Calculated properties

Q: What does BLYP give for hexagonal close-packed lutetium (ε_biax = +3% in the (11-20) plane)?
A: The mean atomic volume is 31 Å^3/atom.
When unstrained Lu (P63/mmc) is measured, the volume is 29.69 Å³/atom (diffraction).

Q: What does r²SCAN give for Al1 B2 In1 N4 (Pm)?
A: The mean atomic volume is 9 Å^3/atom.

Task: estimate the r²SCAN result for In4SeS5 (Imma).
Answer: mean atomic volume 24 Å^3/atom

Task: estimate the PBEsol result for molybdenum nickel boride (Mo2NiB2) (Immm).
Answer: mean atomic volume 10 Å^3/atom
As measured, it has a volume of 10.23 Å³/atom (diffraction).

Task: estimate the r²SCAN+rVV10 result for P1 S2 Zr2 (R-3m).
Answer: mean atomic volume 21 Å^3/atom

Task: estimate the r²SCAN+rVV10 result for S9 Sc4 Zr5 (P-6m2).
Answer: mean atomic volume 18 Å^3/atom

Q: What does r²SCAN give for Cu2GeS3 (Imm2) (-2.25% uniaxial strain along [010])?
A: The mean atomic volume is 18 Å^3/atom.

Q: What does r²SCAN give for F8 H2 Pb1 Pu1 (C2/m)?
A: The mean atomic volume is 14 Å^3/atom.

Q: What does r²SCAN+rVV10 give for S5 W2 (P1)?
A: The mean atomic volume is 20 Å^3/atom.

Task: estimate the r²SCAN result for barium oxalate (BaC2O4) (P-1).
Answer: mean atomic volume 14 Å^3/atom

Task: estimate the PET-OMAD-S (machine-learned potential) result for Ba3 In2 O6 (I4/mmm) (-1.5% axial strain in the [100] direction).
Answer: mean atomic volume 17 Å^3/atom
Experimentally, unstrained Ba3 In2 O6 (I4/mmm) has a volume of 17.29 Å³/atom (diffraction).

Q: What does MACE-MPA-0 (machine-learned potential) give for Nb2 Ru3 (I4/mmm)?
A: The mean atomic volume is 16 Å^3/atom.

Q: What does r²SCAN+U give for Mo1 O4 Rb3 (P21/c)?
A: The mean atomic volume is 21 Å^3/atom.

Q: What does r²SCAN give for Ca1 Sr1 Zn3 (Cmcm)?
A: The mean atomic volume is 26 Å^3/atom.

Q: What does r²SCAN give for C2 N3 Sc2 Ti3 (I4/mmm)?
A: The mean atomic volume is 10 Å^3/atom.

Q: What does r²SCAN give for Ni2 Se1 (P4/nmm)?
A: The mean atomic volume is 13 Å^3/atom.